Simulation summary

* RhCo7 (Fm-3m), +4.5% biaxial strain in the (001) plane: SOGGA total magnetic moment per atom 1.6 μB/atom
* AlCuPt₂ (I4/mmm): DFT-LDA E_f -0.7 eV atom⁻¹
* C₉H₉Br₃ (P1̄): r2SCAN+SOC SOC-induced valence-band spin splitting 0.00 meV, VB spin-splitting coefficient α 0.00 eV Å, magnitude of the conduction-band spin splitting 0.00 meV, CB spin-splitting coefficient α 0.00 eV Å
* ZnS (P3m1), Cl on S's site, site 1a at 0 0 0.34: HSE06 hybrid DFT (+1/0) defect level below the bottom of the conduction band 0.04 eV; vs lab value: ZnS (phase not stated): defect level below the conduction band = 100 meV (for Cl, donor, anion site)
* Mn₂BaGe₂ (I4/mmm), ferromagnetic (100) planes stacked antiferromagnetically: vdW-DF2 V/N 24 Å³/atom
* CuNa₂Sb₂ (C2/m): r2SCAN+rVV10 Fermi-level DOS projected onto Cu 3d orbitals (per eV per Cu atom) 0.17, Fermi-level DOS projected onto Sb 5s orbitals (per eV per Sb atom) 0.017, Fermi-level DOS projected onto Sb 5p orbitals (per eV per Sb atom) 0.56
* BaTiO₃ (110) (P4mm) with a PrScO₃ (100) (Pnma) overlayer: r2SCAN+rVV10 work of separation 2.86 J m-2, shortest interatomic distance across the interface 1.97 angstrom, interfacial dipole energy -0.02 eV
* CuNi₅ (110) (P4/mmm), t_film = 5.2 Å: r2SCAN meta-GGA surface energy γ 2.5 J m-2
* GaAg₂YS₄ (P1): HSE06 hybrid DFT computed electronic band gap 1.8 eV
* chalcopyrite zinc tin arsenide, XPS As 3d5/2 signal: HSE06 hybrid DFT core-level binding energy referenced to the VBM 40.11 eV
* TiRb₂Cl₄Br₂ (I4/m), at the lattice parameters of Rb₂ZrCl₄Br₂: HSE06 hybrid DFT (remark: without LO-TO splitting) highest phonon wavenumber at q = 0 (without LO–TO splitting) 332 cm^-1
* C15H10BrFO (P-1): r2SCAN+rVV10 shifted to the HSE06 gap photon energy hν at the 10 per micron onset of direct absorption 3.21 eV, optical absorption coefficient for vertical transitions at a wavelength of 589 nm 0.00 per μm, ideal solar cell efficiency η (thickness L = 0.5 μm, direct absorption) 3.6 %
* Na₄SnS₄ (sodium tetrathiostannate) (P4̄2₁c), electron transport: r2SCAN+SOC thermopower at room temperature for a doping level of 1e+18 cm⁻³ -362 μV/K, thermopower at room temperature for a doping level of 1e+19 cm⁻³ -177 μV/K, thermopower at room temperature for a doping level of 1e+20 cm⁻³ -52 μV/K
* ScZnGa (Imm2): r2SCAN meta-GGA elastic constant C11 204 GPa, elastic constant C12 50.3 GPa, elastic constant C13 48.1 GPa, elastic constant C22 128 GPa, elastic constant C23 43.4 GPa, elastic constant C33 185 GPa
* Sn₄Ir₂Ba (Pnma): r2SCAN meta-GGA DOS at E_F with SOC 0.32 per eV per atom
* Np₃FrO₉ (P1̄), 237Np Mössbauer resonance: r2SCAN meta-GGA site-averaged isomer shift δ_IS (rel. to NpAl₂) -51 mm/s
* Co₂SrAs₂ (I4/mmm), Co–Sr exchange defect, charge: 0: r2SCAN meta-GGA (remark: ends as another defect, in which an exchanged atom lies far from the site that it was given) swap energy ΔE_swap for two nearby atoms 4.51 eV
* RhSmSi₃ (I4mm): r2SCAN meta-GGA average partial charge on samarium by Bader partitioning 1.60 e, average partial charge on rhodium by Bader partitioning -1.63 e, average partial charge on silicon by Bader partitioning 0.01 e
* CaMn2P2 (P-3m1), -0.75% uniaxial strain along [0001]: HISS maximum site-projected spin moment 4.572 Bohr magnetons; vs lab value: CaMn2P2 (P-3m1): ordered moment = 4.2 μB (for Mn, give or take 0.5, at a low temperature, by neutron diffraction, on a single crystal)
* Co₂V₄Si₅ (Ibam): r2SCAN meta-GGA average partial charge on vanadium by Bader partitioning 0.88 e, average partial charge on cobalt by Bader partitioning -0.45 e, average partial charge on silicon by Bader partitioning -0.53 e
* InNaS₂ (R3̄m): r2SCAN+rVV10 density ρ 4.06 g/cc, E_hull (compound itself excluded from the hull) -81 meV atom⁻¹, cohesive energy per atom 3.60 eV atom⁻¹
* Pt₂PbSrBa₂O₆ (Cm), ε_biax = -0.8% in the (010) plane: HSE06 hybrid DFT a 13.55 angstrom, b 4.019 angstrom, c-axis lattice parameter 7.492 angstrom, density ρ 8.944 g/cc, average nearest-neighbor distance 2.197 angstrom, min. O–1NN distance 2.020 angstrom
* AlN (112̄0) (P6₃mc) with a TaSb₂ (201̄) (C2/m) overlayer: r2SCAN+rVV10 shortest interatomic distance across the interface 2.19 angstrom, interfacial dipole energy 0.906 eV
* Ca6TiO8 (Fm-3m): Boltzmann equation in r2SCAN proportion of κ_L due to wave-like phonon tunnelling at room temperature (Boltzmann equation, r2SCAN) 6.62 %, lattice thermal conductivity anisotropy ratio κ_max/κ_min at room temperature (BTE, r2SCAN) 1.00, lattice thermal conductivity along the least conductive direction at room temperature (BTE, r2SCAN) 7.97 W m⁻¹ K⁻¹, mean phonon Γ/ω at room temperature (r2SCAN BTE) 2.08 %, orientationally averaged κ_lat at room temperature from r2SCAN 7.97 W m⁻¹ K⁻¹